First-principles data

- Au$_{2}$BrCl [I4$_{1}$md, No. 109]: r²SCAN+rVV10 volume 26 Å³/atom
- ZrWAlC [P6$_{3}$mc, No. 186]: PBEsol volume 15 Å³/atom
- TiNbN$_{3}$ [R$\bar{3}$, No. 148]: r2SCAN volume 11 Å³/atom
- TaRhCo2 [P4/mmm]: r2SCAN volume 13 Å³/atom
- MnB [I41/amd]: r2SCAN volume 8 Å³/atom [measured: MnB (Pnma): volume 8.58 Å³/atom (diffraction)]
- Nb5Pt3B [P63/mcm]: r2SCAN volume 16 Å³/atom
- Y$_{2}$Se$_{3}$Br [Immm, No. 71]: rev-vdW-DF2 volume 28 Å³/atom
- ZrAu2 [I4/mmm]: PBE volume 19 Å³/atom
- Cs$_{2}$TeO$_{3}$ [P321, No. 150]: PBE volume 28 Å³/atom
- KAlH4 [I41/amd]: HSE06 volume 16 Å³/atom [measured: KAlH4 (I41/a): volume 15.62 Å³/atom (diffraction)]
- Cs$_{4}$Mn$_{3}$Br$_{12}$ [Cmmm, No. 65]: r²SCAN+U volume 33 Å³/atom
- KNaB2C2N2H6 [P-3m1]: HSE06 volume 14 Å³/atom